With PBEsol+DMFT, we obtain for the (110) surface of Ta4Ru in I4/m (5.1 Å film) an electronic heat capacity coefficient of 26.285 mJ/(mol K²).

With PBEsol+DMFT, we obtain for InPdSb in #69 an electronic heat capacity coefficient of 2.502 mJ/(mol K²).

Calculations on NiTe2 (nickel ditelluride) in #166 with PBEsol+DMFT yield an electronic heat capacity coefficient of 5.040 mJ/(mol K²). Measurements on NiTe2 (P-3m1) find a Sommerfeld coefficient of 5.7 mJ/(mol K²) (at low temperatures, from the heat capacity, on a single crystal).

With PBEsol+DMFT, we obtain for CrIr4Ta8V3 in #221 an electronic heat capacity coefficient of 27.02 mJ/(mol K²).

Calculations on GeTiZr in #139 with PBEsol+DMFT yield an electronic heat capacity coefficient of 9.387 mJ/(mol K²).

With PBEsol+DMFT, we obtain for Cu4KP3 in #166 an electronic heat capacity coefficient of 8.320 mJ/(mol K²).

Calculations on NiOSc2 in #160 with PBEsol+DMFT yield an electronic heat capacity coefficient of 6.452 mJ/(mol K²).

Calculations on CoCuMgZn in #47 with PBEsol+DMFT yield an electronic heat capacity coefficient of 6.488 mJ/(mol K²).